Calculated properties

## γ-BiB3O6
DFT-r2SCAN results
ΔHf: -2.30 eV atom⁻¹

## cubic Mg2TiSe4 [Fd-3m], at 1.5 GPa
DFT (LDA) results
lowest optical phonon frequency at Γ (imaginary shown as negative): 53.87 cm-1

## tetragonal W2CuNi [P4/mmm]
TM results
electronic density of states near the Fermi level (within about 0.2 eV): 1.007 states/eV per atom
mean Fermi velocity ⟨vF⟩: 3.250 10⁵ m/s

## orthorhombic BaCu2(PO4)2·H2O [P2_12_12_1]
DFT-r2SCAN results
calculated Eg^dir: 1.76 eV

## orthorhombic ZnAlF5 [Immm]
DFT-r2SCAN results
electron DOS mass mde: 0.57 m₀
conduction-band effective DOS at 300 K: 1.1e+19 cm⁻³
energy separation to the next conduction band: 4.77 eV
hole effective mass mh*: 6.4 m₀
hole density-of-states effective mass: 10 m₀
effective density of states in the valence band at 300 K: 8.4e+20 cm⁻³

## hexagonal Ru9Pt [P-6m2], [1-100]–[11-20] shear strain: +1.8%
MACE-MPA-0 (machine-learned potential) results
strain energy: 3.089 meV/atom
shear stress τ: 3.917 GPa

## Sc5Si3 in contact with Si(111), with O segregation
r2SCAN with HSE06 band edges results
remark: this method failed its lab check
n-SBH: 0.28 eV
p-SBH: 0.84 eV

## Sr2AgGa [Amm2]
mBEEF results
volume per atom: 32.3 Å³ per atom

## orthorhombic TiNb5Mo6 [Immm], neutral Nb-on-Mo antisite (Nb_Mo) (next to 6 Nb and 2 Ti), 24-atom supercell, referenced to the pure elements
DFT-PBEsol results
ΔEf: 0.32 eV

## orthorhombic Rb2BeO2 [Ibam]
DFT-r2SCAN results
lowest optical phonon frequency at Γ (imaginary shown as negative): 44.40 cm-1
average high-frequency dielectric constant: 2.952
direction-averaged n(0): 1.718

## orthorhombic Rb2Pd3ThS6 [Fmmm]
r2SCAN+rVV10 results
Vzz at the Th nucleus: -9.34 ×10²¹ V/m²
Th quadrupolar asymmetry parameter ηQ: 0.27
magnitude of CQ(Th): 702 MHz
frequency of the uppermost Th NQR line: 208 MHz

## hexagonal Sc4C2TeS [P-6m2]
DFT-r2SCAN results
ε1 at 633 nm: 11
ε2 at 633 nm: 7.8

## spinel Cu2GeO4, Ge 3d5/2 core electrons
DFT-HSE06 results
binding energy with respect to the top of the valence band: 28.74 eV

## triclinic Cu2ZnSnSeS3 [P1], S vacancy (V_S), Wyckoff 1a (0.34, 0.38, 0.23), at the chemical potential limit that most favors the defect
r2SCAN with HSE06 band edges results
remark: further charges may be stable
E_f(q = 0, EF = E_VBM): 1.26 eV

## hexagonal YMnO3 [P6_3cm]
r2SCAN+U results
Curie-Weiss temperature θCW: -89 K
lab value: Curie-Weiss temperature -417 K (fitted from 300 to 400 K, by magnetic susceptibility, on a polycrystal)

## orthorhombic Sc3CSe2 [Immm]
DFT-r2SCAN results
plasma energy ħω_p: 3.50 eV
root-mean-square Fermi velocity: 4.97 ×10⁵ m/s
electrical resistivity times electron MFP: 20.7 ×10⁻¹⁶ Ω m²
lowest plasma frequency ωp: 2.52 eV
ωp,max: 4.20 eV
ρλ along the most favorable axis: 15.6 ×10⁻¹⁶ Ω m²